DFT results

1. NaCuO₂ (C2/m): r2SCAN nearest-neighbour Cu–O distance 1.83 Å, nearest-neighbour Na–O distance 2.35 Å
2. Zr2Fe3Co (R-3m): r2SCAN width of the hyperbolic frequency range 0.00 eV, mean interband ε″ (800–2500 nm) 37
3. InNpCl5 (C2/c): r2SCAN+U saturation magnetization 0.14 T
4. RbBC4N4 (I41/a): r2SCAN unsigned quadrupole coupling constant (QCC) of N 4.33 MHz, frequency of the uppermost N NQR line 3.27 MHz
5. demicheleite-(I) (BiSI) (Pnma): r2SCAN+rVV10 energy offset between the first and second valence bands 0.00 eV
6. C₁₀H₁₂Cu₂N₁₀O₂ (P2₁/c): r2SCAN+rVV10 E above hull 234 meV/atom, cohesive energy of the solid 4.73 eV atom⁻¹, mass density 2.04 g/cm^3
7. BaPd(SO₄)₂ (C2/m), substitutional N impurity at the O site, Wyckoff 8j, x = 0.0, y = 0.26, z = 0.31: r2SCAN with HSE06 band edges E(0/1−) - E_VBM 2.51 eV, E_CBM - E(0/1−) 0.82 eV
8. NaNi17CuIn36Sn5 (P1), (010) surface: r2SCAN (remark: on the NaIn3 side of (010), next to Ni) r2SCAN E_act for H₂_ads dissociation 0.20 eV, H₂ dissociation TS energy (r2SCAN) -0.20 eV, energy of dissociatively adsorbed H₂ with adjacent fragments, using the r²SCAN functional -0.26 eV
9. LaCoPO (P4/nmm): HSE06 theoretical bandgap energy 0.00 eV [experimental value: band gap 0 eV (metallic, no gap)]
10. HfIr₄Al₃ (P4/mmm): PBEsol single-crystal elastic constant C33 331.6 GPa, single-crystal elastic constant C44 113.3 GPa, νH 0.303, longitudinal sound speed in the polycrystalline material 5.099 km s⁻¹, polycrystalline shear wave velocity 2.711 km s⁻¹, θD from the mean sound velocity 370.8 K
11. AcGaRuO₆ (P-31c): r2SCAN electron effective mass m* 4.20 mₑ
12. Ge₂Sb₂Te₅(0001) [P-3m1] with a SiSe₂(100) [Ibam] overlayer: r2SCAN+rVV10 with HSE06 band edges barrier height for holes going from the film to the substrate -1.56 eV, barrier height for electrons going from the substrate to the film 0.76 eV
13. Ca₃Y₂Mg₄ (P-3m1): r2SCAN (remark: metallic, and in good metals electrons carry most of the heat) K/μ 1.75, longitudinal sound velocity vL 4.84 km s⁻¹, transverse sound velocity 2.76 km s⁻¹, mean sound velocity vm 3.07 km s⁻¹, Debye temperature θD 292 K, κL,min 0.59 W/(m·K)
14. EuAl2Se4 (Cccm): r2SCAN+rVV10 electron effective mass for density of states calculations 0.59 mₑ, conduction-band effective DOS at room temperature 1.1e+19 cm⁻³, E(next same-spin CB) − E(lowest CB) 0.21 eV, energy of the opposite-spin conduction band minimum above the CBM 0.26 eV, valence band DOS mass 33 mₑ, effective density of states at the valence band edge at room temperature 4.8e+21 cm⁻³
15. Pd5ZnP (P4/mmm): r2SCAN resistivity ρa at room temperature 13 μΩ-cm, ρc(300 K) 11 μΩ-cm
16. ordered Cd₀.₅Zn₀.₅Te (P-4m2), substitutional F impurity at the Te site: r2SCAN+rVV10 with HSE06 band edges zero-phonon line for electron capture in charge state 0 1.13 eV, avg. phonon energy (e⁻ capture at q = 0) 13 meV, classical NMP barrier (e⁻ capture, initial charge state 0) 0.00 eV
17. YPdAs2 (P4/nmm): r2SCAN orbital-resolved DOS at EF for Y 4d (eV⁻¹ per Y atom) 0.61, orbital-resolved DOS at EF for Pd 4d (eV⁻¹ per Pd atom) 0.89, orbital-resolved DOS at EF for As 4s (eV⁻¹ per As atom) 0.025, orbital-resolved DOS at EF for As 4p (eV⁻¹ per As atom) 0.63
18. CaIn₂S₄ (Imma): r2SCAN mass density 3.90 g/cm^3, E_compound − E_competing phases 45 meV/atom, cohesive energy of the solid 3.88 eV atom⁻¹ [experimental value: CaIn2S4 (spinel, Fd-3m): density 4.1 g/cm³]
19. LaMgAg₂ (R-3m): r2SCAN real part of the dielectric function at 633 nm -6.7, imaginary part of the relative permittivity at 633 nm 13
20. C₁₂H₁₄Br₂N₂PdS (P-1): r2SCAN+rVV10 E above hull 229 meV/atom, cohesive energy of the solid 4.63 eV atom⁻¹, mass density 2.32 g/cm^3
21. Hf₂Ni₂Au (P4/mbm): PBEsol DOS within ~0.2 eV of EF 0.548 states/eV per atom
22. KTiTe₂ (R-3m), double counting: fixed, bands: pbesol, kelvin: 600: PBEsol+DMFT at 600 K with a fixed double counting DMFT magnetic-ion character of the band-edge states (lesser of the two edge values, 0 if there is no gap or a broad band defines it) 0.00 %
23. BaSrZnGa (R3m): r2SCAN+rVV10 rigidity modulus 10.3 GPa, tensile modulus 26.0 GPa, Poisson ratio 0.26, mass density 4.14 g/cm^3, bulk modulus −V(∂P/∂V) 17.7 GPa, A^U 2.2
24. ScPd3Au3 (R-3): PET-MAD-S 1.6 (machine-learned potential) (remark: without LO-TO splitting) highest phonon wavenumber at q = 0 (without LO–TO splitting) 205 1/cm
25. SrMg₂As₂(10-11) [P-3m1]/K₂PdCl₄(201) [P4/mmm] junction: r2SCAN+rVV10 separation work 0.301 J/m², shortest interatomic distance across the interface 2.48 Å, interface dipole potential step ΔV -0.210 eV
26. K₄CaP₁₄ (P1): r2SCAN theoretical bandgap energy 2.47 eV
27. Ag2PuF6 (Immm): r2SCAN net magnetic moment μ 0.00 μ_B/atom
28. NbO2 (P21/c): r2SCAN + SOC (remark: The undoped crystal's own electrons and holes change the coefficient by 10 μV/K or more up to 10¹⁹ per cm³ at 600 K and up to 10²⁰ at 900 K, and the second set's often at heavier doping and lower temperature too. Those values, of which some even have their sign reversed, hang on the gap, and on giving electrons and holes the same relaxation time. r2SCAN usually makes a gap too narrow. HSE06 gives these bands a gap of 1.16 eV) intrinsic electrical conductivity divided by the relaxation time at room temperature 0.0014 ×10¹⁸ per Ω m s, intrinsic electrical conductivity divided by the relaxation time at 600 K 0.22 ×10¹⁸ per Ω m s, intrinsic electrical conductivity divided by the relaxation time at 900 K 1.5 ×10¹⁸ per Ω m s
29. TiFe6Al (P4/mmm): r2SCAN saturation magnetization 1.54 T, spin polarization ratio at the Fermi level -49 %
30. Ga₂Al₂GeO₈ (C2/m): r2SCAN nearest-neighbour Ga–O distance 1.81 Å, nearest-neighbour Ge–O distance 1.84 Å, nearest-neighbour Al–O distance 1.86 Å
31. tetradymite-type Bi₂Te₂Se (R-3m): rev-vdW-DF2 mass density 7.59 g/cm^3, E_compound − E_competing phases -10 meV/atom [experimental value: density 8.08 g/cm³ (kawazulite, calculated from X-ray cell)]
32. MoTe₂ monolayer contacted by CuZn(110): r2SCAN+rVV10 unrelaxed separation energy per unit area 0.680 J/m², interfacial separation d_int 2.723 Å, contact work function 4.823 eV, vacuum-level shift ΔE_vac upon sheet adsorption -0.633 eV